MgPdAgIn (F-43m, No. 216) / r2SCAN / ρ(300 K) 6 uOhm cm
CrB-type CaSi (Cmcm, No. 63) / r2SCAN / ρ(300 K) 37 uOhm cm [measured: resistivity = 61.8 μΩ cm (CrB type, 300 K, four-point van der Pauw)]
Zr6Ni16Ge7 (Fm-3m) / r2SCAN / ρ(300 K) 73 uOhm cm
Ag4Sn (C2/m, No. 12) / PBEsol / ρ(300 K) 8 uOhm cm [measured: Ag4Sn (Mg type (hP2), P63/mmc): resistivity = 58.1 μΩ cm]
Ti4C3N (Pm-3m) / r2SCAN / ρ(300 K) 15 uOhm cm
ThRh2B2C (I4/mmm, No. 139) / PBEsol with spin–orbit coupling / ρ(300 K) 13 uOhm cm
VGe (P213, No. 198) / PBEsol / ρ(300 K) 27 uOhm cm
spinel NiCo2S4 / r2SCAN / ρ(300 K) 45 uOhm cm [measured: resistivity = 400 μΩ cm (spinel, 298 K)]
ZrCu2Zn3 (P6/mmm, No. 191) / r2SCAN / ρ(300 K) 26 uOhm cm
NbTiSiGe3 (C2) / PBEsol / ρ(300 K) 16 uOhm cm
SmGaSb2 (C2221, No. 20) / r2SCAN / ρ(300 K) 41 uOhm cm
HfRh4Zn2In (P4/mmm, No. 123) / PBEsol with spin–orbit coupling / ρ(300 K) 8 uOhm cm
HfTaNbAu (F-43m) / r2SCAN / ρ(300 K) 33 uOhm cm
HfAsS (Immm, No. 71) / PBEsol with spin–orbit coupling / ρ(300 K) 81 uOhm cm
ordered IrAl0.5Ga0.5 (Fm-3m, No. 225), at the lattice parameters of Ir2ZnGa / r2SCAN / ρ(300 K) 8 uOhm cm
bct In / r2SCAN / ρ(300 K) 10 uOhm cm [measured: resistivity = 8.4 μΩ cm (293 K)]
Gd2CCl (R-3m) / PBEsol / ρ(300 K) 30 uOhm cm
MnPd2Au (P4/mmm, No. 123) / PBEsol / ρ(300 K) 4 uOhm cm
IrAlCu2 (P4mm) / r2SCAN / ρ(300 K) 8 uOhm cm
FeNi3 (C2/m, No. 12) / PBEsol / ρ(300 K) 2 uOhm cm
V2WTa2 (R-3m, No. 166) / PBEsol / ρ(300 K) 17 uOhm cm
NiIrZn2 (P4/mmm) / r2SCAN / ρ(300 K) 5 uOhm cm
TaMo6 (R-3m) / PBEsol / ρ(300 K) 6 uOhm cm
cubic TaC, (110) in-plane biaxial strain of -0.8% / PBEsol / ρ(300 K) 14 uOhm cm [measured: unstrained TaC (Fm-3m): resistivity = 25 μΩ cm (298 K)]